Computed values

Mo2IrRh (No. 123), under biaxial strain of +1.6% in the (001) plane by HSE06 => calculated band gap 0.0 eV
stannous selenide (SnSe) (No. 156), under biaxial strain of +1.2% in the (0001) plane by HSE06 (remark: doubtful) => calculated band gap 0.6 eV; vs expt.: unstrained SnSe (orthorhombic alpha-SnSe, Pnma): band gap 0.96 eV (single crystal, 300 K)
ordered NaTa0.25Nb0.75N2 (No. 166) by HSE06 => calculated band gap 1.9 eV
silver gallium disulfide (AgGaS2) (No. 9), lattice parameters set to AuGaS2 values by TPSSh => calculated band gap 2.0 eV; vs expt.: unstrained AgGaS2 (chalcopyrite, I-42d): band gap 2.7 eV (298 K)